First-principles data

Compound & Space group & Case & Functional & Remark & Result & measured \\
\hline
triclinic Y₂BaSi₂O₇F₂ & P1̄, no. 2 & K dopant on a Ba site (K_Ba), in the growth that favours it most & r²SCAN with HSE06 band edges & further charges may be stable & ΔH_f (E_F = E_VBM + E_g/2) -0.69 eV & - \\
cubic AlCuNiZr & F4̄3m, no. 216 & +1.5% biaxial strain in the (001) plane & DFT (PBEsol) & - & lowest zone-center optical phonon frequency (negative if imaginary) 117.2 cm-1 & - \\
orthorhombic ZnAg₃Ca₂ & Fmmm, no. 69 & - & r2SCAN meta-GGA & - & nearest-neighbour bond length d(Ag–Zn) 2.60 Å; nearest-neighbour bond length d(Ca–Ag) 3.22 Å & - \\
cubic Fe₅Si₃ & Im3̄m, no. 229 & - & r2SCAN meta-GGA & - & volume per atom 10.4 A^3/atom & Fe5Si3 (P63/mcm): volume = 11.58 Å³/atom (diffraction) \\
tetragonal CdY₂Ge₂ & P4/mbm, no. 127 & (001) face, top layer 2 Y, then CdGe₂ and, on the other side, top layer CdGe₂, then 2 Y & r2SCAN meta-GGA & - & surface energy averaged over both terminations 1.70 J/m^2; isotropic part of the mean tensile surface stress 0.0 N/m & - \\
cubic aluminum nitride (AlN) & Fm3̄m, no. 225 & -1.2% biaxial strain in the (001) plane & DFT (PBEsol) & - & lowest zone-center optical phonon frequency (negative if imaginary) 420.4 cm-1; isotropic average of the lattice thermal conductivity tensor at 300 K 87.79 W/m-K; κ_lat ⊥ c at 300 K 90.38 W/m-K; c-axis lattice thermal conductivity at 300 K 82.61 W/m-K; mean phonon thermal conductivity κ_ph at 300 K, excluding phonon-isotope scattering 87.88 W/m-K & unstrained AlN (P63mc): thermal conductivity = 285 W/(m K) (295 K); unstrained AlN (hexagonal, P63mc): thermal conductivity = 285 W/(m K); unstrained AlN (wurtzite, P63mc): thermal conductivity = 180 W/(m K) (ceramic) \\
NaCl-type holmium monosulfide & - & - & r2SCAN meta-GGA & - & bare intraband plasma frequency ħω_p 7.21 eV; first (lowest) plasmon energy 3.16 eV; spectral width of the transmission window above the plasmon 0.00 eV; plasmonic figure of merit −ε′/ε″ at 633 nm 4.9; solar absorptance at zero transmittance 18 %; luminous transmittance T_lum for a 10 nm thin film 75 % & - \\
rhombohedral ordered MgTe₀.₂₅Se₀.₇₅ & R3m, no. 160 & F dopant on a Se site (F_Se), site 3a at 0 0 0.81 & r²SCAN+rVV10 with HSE06 band edges & - & no-phonon line energy for hole trapping by the defect in charge state 0 1.84 eV; reorganization energy for hole capture by the q = 0 defect 1.11 eV; mean energy of the phonons coupled to hole capture by a centre of charge 0 25 meV; lower bound on the electron–phonon coupling strength (Huang–Rhys S) for hole capture at defect charge 0 44.1; classical hole capture barrier from the configuration coordinate diagram (initial charge 0) 0.12 eV; free-to-bound emission peak (radiative hole capture, initial q = 0) 0.74 eV & - \\
monoclinic LiKSi₂O₅ & P2₁, no. 4 & holes in the valence band & HSE06 + spin-orbit coupling & The holes are so heavy that they may hop rather than move in bands, which the calculation assumes & peak τ-scaled power factor σS²/τ at 300 K 7.8 ×10¹⁰ W/(m K² s); peak τ-scaled power factor σS²/τ at 600 K 7.6 ×10¹⁰ W/(m K² s); peak τ-scaled power factor σS²/τ at 900 K 7.3 ×10¹⁰ W/(m K² s) & - \\
tetragonal Ir₄NiY₂P₃ & P4̄m2, no. 115 & - & r2SCAN meta-GGA & - & density of states at the Fermi level 0.29 per eV per atom & - \\
hexagonal Al₉Ru₂Ba & P6/mmm, no. 191 & - & r2SCAN meta-GGA & - & average interband dielectric loss factor ε″ over the 800–2500 nm band 21 & - \\
tetragonal PtRh₂Fe & P4/mmm, no. 123 & - & r2SCAN meta-GGA & - & absolute value of the spin moment μ_S at the Fe site (SOC included) 3.43 μB; absolute value of the spin moment μ_S at the Rh site (SOC included) 0.41 μB; absolute value of the spin moment μ_S at the Pt site (SOC included) 0.19 μB; total spin magnetic moment with spin-orbit coupling 4.26 μB per formula unit & - \\
BaTiGe2O7 & C2 & at 300 K & r2SCAN meta-GGA & - & κ_lat 3.2 W/m-K; κ_lat without phonon-isotope scattering 3.2 W/m-K; lattice thermal conductivity at a grain size of 100 nm 2.7 W/m-K; phonon thermal diffusivity D_ph 1.4 mm²/s; volumetric heat capacity at constant volume 2.32 MJ/(m³ K); heat-capacity-weighted relative anharmonic linewidth (% of phonon frequency) 2.5 & - \\
tetragonal TiPtO₄ & I4₁md, no. 109 & electrons as charge carriers & r²SCAN + spin-orbit coupling & The undoped crystal's own electrons and holes change the coefficient by 10 μV/K or more up to 10¹⁸ per cm³ at 900 K, and the second set's often at heavier doping and lower temperature too. Those values hang on the gap, and on giving electrons and holes the same relaxation time. r2SCAN usually makes a gap too narrow. HSE06 gives these bands a gap of 2.34 eV & peak τ-scaled power factor σS²/τ at 300 K 8.0 ×10¹⁰ W/(m K² s); peak τ-scaled power factor σS²/τ at 600 K 19 ×10¹⁰ W/(m K² s); peak τ-scaled power factor σS²/τ at 900 K 32 ×10¹⁰ W/(m K² s) & - \\
rhombohedral WLaMg₂O₆ & R3, no. 146 & - & SevenNet-0 (machine-learned potential) & without LO-TO splitting & highest optical phonon frequency at Γ 720 cm-1 & - \\
orthorhombic CaReO₄Cl·2H₂O & Cmcm, no. 63 & - & HSE06 hybrid DFT & - & high-frequency relative permittivity 2.64; n 1.62; birefringence 0.040; sub-gap reflectivity R 0.057; electronic polarizability volume 14.0 Å³ per formula unit & - \\
tetragonal CuRb₅O₂Te & P4/mmm, no. 123 & at 300 K & r²SCAN+rVV10 & - & frequency below which phonons contribute 50% of κ_L in 100 nm grains 37 cm-1; frequency below which phonons contribute 90% of κ_L in 100 nm grains 103 cm-1 & - \\
Pt4Zn3Al & I4/mmm & - & SevenNet-l3i5 (machine-learned potential) & without LO-TO splitting & highest optical phonon frequency at Γ 276 cm-1 & - \\
ZnAl2GeN4 & I-42m & Sb on Ge's site, in equilibrium with the phases into which the crystal would decompose & r²SCAN with HSE06 band edges & - & ΔH_f (E_F = E_VBM + E_g/2) 2.25 eV & - \\
tetragonal Ga₂PdZr & P4/mmm, no. 123 & - & r2SCAN meta-GGA & - & volume-normalized absorption cross section of a small nanosphere in water (400–700 nm) 15 μm²/μm³; volume-normalized absorption cross section of a small nanosphere in water (700–1350 nm) 6.4 μm²/μm³ & - \\
monoclinic BiGaSr₂P & P2₁/m, no. 11 & - & r²SCAN+rVV10 & - & occupied Bi 6p band centre relative to E_F -2.49 eV; number of 3p electrons per phosphorus atom in filled states 4.5; occupied P 3p band centre relative to E_F -2.46 eV & - \\
cubic Cu₃V & Pm3̄m, no. 221 & on the lattice of VIr3 & TM & - & density of states within about 0.2 eV of the Fermi energy 0.649 states/eV per atom; average Fermi velocity 3.523 10⁵ m/s; spin polarization near the Fermi level -3.86 %; largest on-site spin moment 2.225 μB & - \\
rhombohedral InYS₂ & R3m, no. 160 & - & LDA (VWN) & - & electron effective mass 0.49 mₑ & - \\
tetragonal AuCo₂FeN & P4/mmm, no. 123 & - & r2SCAN meta-GGA & - & real part of the dielectric function at 633 nm 5.1; ε_2 at 633 nm 19 & - \\